HSE06 run on tetragonal RhPt4Al5 [No. 123], fixed RhNi4Al5 cell finished: calculated band gap = 0.0 eV
HSE06+D3(BJ) run on InTe [R-3m], -0.8% biaxial strain in the (0001) plane finished: calculated band gap = 1.0 eV [expt.: unstrained InTe (tetragonal TlSe-type, I4/mcm): band gap 0.4 eV (77 K, scanning tunnelling spectroscopy)]
r2SCAN run on cubic LaAu4Sb [No. 216] finished: calculated band gap = 0.0 eV
HSE06 run on rhombohedral KCeSeS [No. 160] finished: calculated band gap = 3.1 eV